DFT results

Within DFT-PBEsol, LuAsO4 (space group I41/amd) (on the lattice of LuVO4) (remark: doubtful) is found to have a hole conductivity effective mass (directional harmonic mean) of 3.207 m_0.
Hf1 S2 (space group #227) (ε_biax = -2% in the (111) plane) was studied in DFT-PBE, where its hole conductivity effective mass (directional harmonic mean) equals 0.420 m_0, its strain energy equals 6.699 meV atom⁻¹ and its average in-plane stress (tensile positive) equals -2.287 GPa.
Within DFT-PBEsol, rock-salt NaI is found to have a hole conductivity effective mass (directional harmonic mean) of 0.735 m_0, a G_VRH of 9.13 GPa, a VRH Young's modulus of 23.26 GPa, an elastic tensor component C11 of 36.08 GPa and an elastic tensor component C12 of 7.60 GPa. In experiments on it, the shear modulus is 8.59 GPa, the Young's modulus is 22 GPa, the C11 is 30.07 GPa (300 K) and the C12 is 9.15 GPa (NaCl type, single crystal, 298 K).
Within DFT (LDA), C2 Hf1 Si1 (space group #156) is found to have a hole conductivity effective mass (directional harmonic mean) of 0.900 m_0.
Within PBE+D3, Al2PSb (space group P-4m2) is found to have a hole conductivity effective mass (directional harmonic mean) of 0.236 m_0.
Within PBEsol+D3(BJ), zinc-blende BP (space group #216) (ε_biax = +1.2% in the (001) plane) is found to have a hole conductivity effective mass (directional harmonic mean) of 0.268 m_0, a strain energy of 3.865 meV atom⁻¹ and an average in-plane stress (tensile positive) of 4.597 GPa.
Within DFT (LDA), BeHgS2 (space group P-4m2) is found to have a hole conductivity effective mass (directional harmonic mean) of 0.300 m_0, a G_VRH of 32.15 GPa, a VRH Young's modulus of 85.30 GPa, an elastic tensor component C11 of 124.7 GPa and an elastic tensor component C12 of 42.86 GPa.
In1 N3 Sc2 (space group #139) was studied in r²SCAN+rVV10 (remark: doubtful), where its hole conductivity effective mass (directional harmonic mean) equals 0.492 m_0.